Values from experiment

[lab-measured] K3MnO4 (γ, P213, 32 atoms per cell, powder, X-ray diffraction): cell volume V = 562 Å³
[lab-measured] EuO (Fm-3m, 8 atoms per cell): cell volume V = 136 Å³
[lab-measured] SiO2 (P42/mnm, 6 atoms per cell, polycrystal, X-ray diffraction): cell volume V = 46 Å³
[lab-measured] HoP5O14 (C2/c, 160 atoms per cell, diffraction): cell volume V = 2040 Å³
[lab-measured] TmAu (Cmcm, 8 atoms per cell): cell volume V = 178 Å³
[lab-measured] Gd3Sc2Ga3O12 (cubic garnet, Ia-3d, Z = 8, 300 K, powder XRD): cell volume V = 1990 Å³
[lab-measured] Li6VCl8 (Fm-3m, 60 atoms per cell, 295 K, powder X-ray diffraction): cell volume V = 1090 Å³
[lab-measured] Ga(IO3)3 (P63, 26 atoms per cell, 290 K, X-ray structure refinement): cell volume V = 378 Å³
[lab-measured] AgBi2S3Cl (P21/m, 14 atoms per cell, diffraction): cell volume V = 327 Å³
[lab-measured] ErTlS2 (R-3m, hexagonal axes, Z = 3, diffraction): cell volume V = 305 Å³
[lab-measured] EuPtIn2 (Cmcm, Z = 4, X-ray diffraction): cell volume V = 376 Å³
[lab-measured] Cs2PtF6 (Fm-3m, 36 atoms per cell, X-ray powder diffraction): cell volume V = 742 Å³